crystal, space group, system, experimental value, functional, remark, result
Fddd TiSi2(111) on Pnma LaRhO3(001), -, -, -, r²SCAN+rVV10 with HSE06 band edges, this method failed a lab check: a barrier's change between two metals on one substrate, n-type Schottky barrier 0.424 eV; p-type Schottky barrier 1.72 eV
SrLaNiO4, Cmcm, "Zr substituting for La, 1 in 4", -, PBEsol, doubtful: the cell isn't fully relaxed, D(E) averaged from about 0.4 eV below to about 0.4 eV above EF 0.225 states/eV per atom; spin polarization P close to the Fermi level -10.06 %; total spin magnetic moment of the cell 1.541 μ_B; maximum site-projected spin moment 0.698 μ_B
BaAl2As2, P21/c, -, -, r²SCAN+rVV10, -, VB1–VB2 splitting 0.16 eV
Y2Bi2O7, Cm, -, -, r2SCAN, -, electric field gradient Vzz at Y 10.6 ×10²¹ V/m²; EFG asymmetry (Y) 0.85
YIrH6, R-3m, -, -, r²SCAN with spin–orbit coupling, -, r²SCAN bandgap including SOC 2.10 eV
Rb2Mg2PBi, P4mm, -, -, LDA, -, calculated band gap 0.63 eV
(BrF4)(AsF6), P-1, -, -, r²SCAN+rVV10, -, volume per atom 14.7 Å³/atom
C54 TiGe2, Fddd, As in dilute solid solution, -, r2SCAN, it replaces Ge; with a chemical potential of 0.0 eV for the replaced atom, E_sol relative to the pure solute element -0.30 eV
ZnIn2Se4, I-4, -, "smallest direct gap = 1.82 eV (thiogallate, 300 K, optical), band gap = 1.82 eV (defect chalcopyrite, 298 K)", HSE06, -, calculated minimum direct band gap 1.95 eV; calculated Eg (with SOC) 1.80 eV; calculated smallest same-k valence-to-conduction gap with SOC 1.80 eV
Sr2LaTaN4, Pmn21, -, -, r2SCAN, -, energy above hull (E_hull) 18 meV/atom; E_coh per atom 5.71 eV/atom; crystallographic density Dx 5.86 g/cm^3; spin-orbit-corrected formation energy per atom -1.382 eV/atom
La4Ga3Si, Pmm2, -, -, r2SCAN, -, compression modulus 53 GPa
LaRhAu, P21/c, -, -, r2SCAN, -, "optical dielectric constant (real part, 633 nm) 4.8; imaginary part of the dielectric constant at a wavelength of 633 nm 22"
BaZnV2O7, P21/c, -, -, r2SCAN, -, abs(CQ) for Zn 16.2 MHz; Zn NQR frequency ν_NQR (highest line) 4.31 MHz
Ni4AuSe8, F-43m, -, -, r2SCAN, -, "ε″ (interband, 0.5 eV) 21; ε″ (interband, 0.75 eV) 44; ε″ (interband, 1 eV) 28; ε″ (interband, 1.25 eV) 30; ε″ (interband, 1.5 eV) 20; ε″ (interband, 2 eV) 14"
Na2Ta2Se3S, P3m1, -1% biaxial strain in the (0001) plane, -, B1WC, -, calculated band gap 1.14 eV
BaGeTeO6, P312, -, -, r2SCAN, -, formation energy from the elements -1.96 eV/atom
Zr2Ni2GaBi, I-42d, -, -, r2SCAN, -, pressure derivative of the band gap 6.1 meV/GPa; calculated change in band gap per unit volumetric strain -0.77 eV; calculated slope of the minimum direct gap vs. ln(V/V0) -0.77 eV; bulk modulus B 127 GPa
cuprite Cu2O, -, -, "bulk modulus = 112 GPa (cuprite, simple cubic, quoted earlier experiment)", r2SCAN, -, compression modulus 127 GPa
CaCl2(101) surface, P42/mnm, "outermost layer Cl, subsurface Ca, from the bulk band edges", -, HSE06, -, CBM depth below vacuum 1.45 eV
In2GaF5, P4/mmm, -, -, r2SCAN, -, volume per atom 18.6 Å³/atom
Ca5Ag4Zn(101) surface, P4/mmm, 3.6 Å film, -, r²SCAN+rVV10, -, D(E) averaged from about 0.2 eV below to about 0.2 eV above EF 0.614 states/eV per atom
La2Cu3Zn2, Cmcm, -, -, r2SCAN, -, width of the energy range where the principal components of Re ε differ in sign 0.00 eV; absorptive part ε2 of the interband dielectric function averaged from 800 to 2500 nm 51
DyCoSn, Pnma, -, -, r2SCAN, -, modulus of elasticity in shear 50.1 GPa; elastic modulus 124 GPa; Poisson's ratio ν 0.24; crystallographic density Dx 9.03 g/cm^3; bulk modulus B 77.5 GPa; AU 0.31
Nb2Se9, C2/c, -, -, HSE06, -, electronic dielectric constant 7.71; refractive index 2.78; birefringence δ 0.659; below-gap reflectance 0.221; electronic part of the polarisability (αel) 47.1 Å³ per formula unit
Ba4PtZn3, Pmm2, -, -, r2SCAN, "metallic, and in good metals electrons carry most of the heat", Pugh's ratio B/G 3.27; longitudinal elastic wave velocity (vl) 2.33 km/s; speed of sound (transverse waves) 1.09 km/s; mean sound speed 1.22 km/s; θ_Debye 112 K; minimal lattice thermal conductivity (k_min) 0.24 W/m·K
PdVTe4, Cm, -, -, r²SCAN+rVV10, -, N(EF) with SOC 0.42 per eV per atom
ScB2C2, I4/mcm, -, -, PBEsol, -, formation energy from the elements -0.41 eV/atom
amorphous Al50Ge50 oxide, -, -, -, r²SCAN+rVV10, a learned potential made the glass; this method failed its lab check; its conductivities tend to be low, Allen–Feldman thermal conductivity κAF at 300 K 0.892 W/m·K; thermal diffusivity κ/(ρc) at 300 K 0.390 mm²/s
Rb2NaNbOF5, I4mm, -, -, r2SCAN, -, electric field gradient Vzz at O -4.70 ×10²¹ V/m²; EFG asymmetry (O) 0.00; abs(CQ) for O 2.91 MHz; O NQR frequency ν_NQR (highest line) 0.873 MHz
SrAs2O6, P-31m, Mo replacing As (Mo_As), -, r²SCAN with HSE06 band edges, -, number of unpaired electrons in the +1 charge state 0.00; number of unpaired electrons in the 0 charge state 1
Ba2Rh4SnSb3, P-4m2, -, -, r2SCAN, -, crystallographic density Dx 8.39 g/cm^3
C18H14O2S2, P-1, -, -, optB88-vdW, -, calculated band gap 0.66 eV